Calculated properties

1. NbNi4Ga3 intermetallic (Im-3m, cubic): GGA-PBE average volume per atom 13.1 Å³ per atom
2. CdAl2HfS6 (P-3m1): r²SCAN+rVV10 calculated band gap Eg 0.19 eV
3. NbWMo2 (Fm-3m): r²SCAN average volume per atom 16.2 Å³ per atom
4. CuAlO2 doped to 10^18.5 cm⁻³ with calcium and prepared at a growth temperature of 1100 °C, a copper share of 1 and an anion share of 1: VASP (PBEsol) (remark: in holes, at the solubility limit) log₁₀ of the upper limit on doping in cm⁻³ 20.82
5. face-centered cubic titanium, (111)-plane biaxial strain: +0.8%: GFN1-xTB (tight binding) average volume per atom 18.5 Å³ per atom; vs measured: unstrained Ti (P63/mmc): volume 17.66 Å³/atom (diffraction)
6. MgZnTe2 (Pmc21): GGA-PBE calculated Eg^dir 1.538 eV
7. Hf3ZrSe8 (C2/m), sheet, 1 layer: r²SCAN+D3(BJ) surface electron affinity 5.00 eV
8. zinc-blende cadmium monosulfide, at 4 GPa: GW (G0W0@PBE) calculated Eg^dir 2.093 eV; vs measured: CdS (sphalerite, F-43m) at ambient pressure: band gap 2.42 eV (298 K)
9. CsKSnI6 (I-4): G0W0 with spin-orbit coupling calculated band gap Eg 1.78 eV
10. manganese molybdenum oxide (MnMo2O7) (R-3, rhombohedral): PET-OMat, quasi-harmonic to first order (on a structure that the potential relaxed and DFT didn't) average linear thermal expansion coefficient at 300 K (machine-learning potential) 10.4 ppm/K, MLIP-predicted mode-averaged Gruneisen parameter at T = 300 K 0.25, MLIP-predicted coefficient of thermal expansion αa at 300 K 24.8 ppm/K, MLIP-predicted axial thermal expansion coefficient αb at 300 K 24.8 ppm/K, linear thermal expansion coefficient αc at 300 K calculated with a machine learning interatomic potential -18.6 ppm/K
11. MnFe6Co intermetallic (P4/mmm, tetragonal), P4/mmm-ordered, unlike-pair fraction 0%: r²SCAN+rVV10 magnetic moment per atom 2.56 μB/atom
12. Pt2AgIn intermetallic (P4/mmm, tetragonal): GGA-PBEsol average volume per atom 16.3 Å³ per atom